Calculations on HfPd7P2 (I4/mmm) with r2SCAN yield a bulk modulus B of 181 GPa.
Calculations on La4PtIn12 (Im-3m) with r2SCAN yield a bulk modulus B of 63 GPa.
With r2SCAN+rVV10 and r2SCAN, we obtain for r-boron nitride (R3m) (remark: signs depend on the cell's orientation) a d15 of 1.6 pC/N, a d22 of -0.5 pC/N, a d31 of 0.0 pC/N and a d33 of -3.3 pC/N.
With r2SCAN, we obtain for Ba2AgAu4Ge3 (P-4m2) a mean imaginary dielectric constant ε₂ due to interband transitions at wavelengths of 800 to 2500 nm of 28.
With PET-OMat-S (machine-learned potential), we obtain for YSbO3 (R3m) a V/N of 18.2 Å3/atom.
Calculations on a N atom occupying an O lattice site in silver(III) oxide (Ag2O3) (Fdd2) (16b site (0.02, 0.33, 0.12), in equilibrium with the compound's decomposition products) with r2SCAN with HSE06 band edges yield a formation energy ΔE_f with the Fermi level at the center of the bandgap of 4.32 eV.
With OFR2, we obtain for MnCu2Sn (I4/mmm) (remark: not the ground state; doubtful: it includes the strain energy of another functional's geometry) a ΔH_f of 0.09 eV/atom.
Calculations on CuTaVS4 (Imma) with r2SCAN yield a modulus of elasticity in shear of 39.3 GPa, an elastic modulus (E) of 104 GPa, a Poisson coefficient of 0.32, a ρ of 5.62 g cm⁻³, a bulk modulus under hydrostatic loading of 97.9 GPa and an A_U of 0.10.
With r2SCAN+rVV10 with HSE06 band edges, we obtain for a La atom occupying a Ba lattice site in Ba3SnTeS4 (Cmcm) (on the 4c site with fractional coordinates (0, 0.05, 0.25)) an E_ZPL (hole capture, initial charge -1) of 1.65 eV, a reorganization energy for hole capture by the q = -1 defect of 0.73 eV, an avg. phonon energy (h⁺ capture at q = -1) of 26 meV, a S (Huang–Rhys, lower bound) for h⁺ capture at q = -1 of 27.7, a classical barrier ΔE_b for non-radiative hole capture in the -1 charge state of 0.29 eV and an emission peak energy for radiative hole capture in charge state -1 of 0.92 eV.
Calculations on NbRu5Si4 (P4/mmm) with r2SCAN yield a 4d orbital population per Nb atom (occupied states) of 4.0, an occupied Nb 4d band center relative to the Fermi level of -2.31 eV, a 4d orbital population per Ru atom (occupied states) of 7.5, an occupied Ru 4d band center relative to the Fermi level of -3.06 eV, a 3p orbital population per Si atom (occupied states) of 2.5 and an occupied Si 3p band center relative to the Fermi level of -5.12 eV.
Calculations on BaMoO4 (I41/amd) with r2SCAN yield an ε(0) of 7.2. In experiments on BaMoO4 (I41/a), the static permittivity is 8.6 (polycrystal, microwave dielectric measurement).
With r2SCAN, we obtain for the 193Ir Mössbauer spectrum of La2Co3IrAs4 (P-4m2) a chemical isomer shift of Ir relative to iridium metal of -0.71 mm/s.